DFT results

crystal; space group; system; experiment; method; result
Hf6CrBi2; P-62m; -; -; r²SCAN; "modulus of rigidity 51.5 GPa; modulus of elasticity in tension 133 GPa; transverse contraction ratio 0.29; theoretical density 13 g/cm3; bulk modulus B 104 GPa; universal anisotropy index A^U 0.59"
Bi2Sn3Te6; R-3m; (0001) surface, ending in Te over Bi, from the bulk band edges; -; r2SCAN+rVV10; surface IP 4.67 eV
NaFeGa4O8; Pm; -; -; r2SCAN+U; "spin-spiral stabilization energy relative to the most stable collinear configuration 3.2 meV per magnetic atom; spin-spiral rotation angle per unit length 508 ° per nm; modulation period of the spiral spin structure 7 Å; departure from collinearity between the closest mutually rotated neighbouring moments in the spiral 26 degrees"
Sr4Ni2Pt6Si3Ge5; Fmm2; -; -; r²SCAN; "N(E) within ~0.4 eV of E_F 0.494 states/eV per atom; excess enthalpy over a mechanical mixture of P-4m2 Sr2NiPt3Si4 and P-4m2 Sr2NiPt3Ge4 -0.177 meV/atom"
TiTaAl6; P4/mmm; -; -; r²SCAN; magnetic moment per atom 0.00 μB per atom
Mg3MnN4; Pmn21; -; -; r²SCAN; "NN Mn–N separation 1.71 Å; NN Mg–N separation 2.03 Å"
Au3In; Pmmn; -; volume = 17.98 Å³/atom (diffraction); HSE12s; V/N 18.4 Å^3/atom
Rb2AgEuCl6; Fm-3m; -; -; r2SCAN+rVV10; "NN Ag–Cl separation 2.63 Å; NN Eu–Cl separation 2.68 Å; NN Rb–Cl separation 3.75 Å"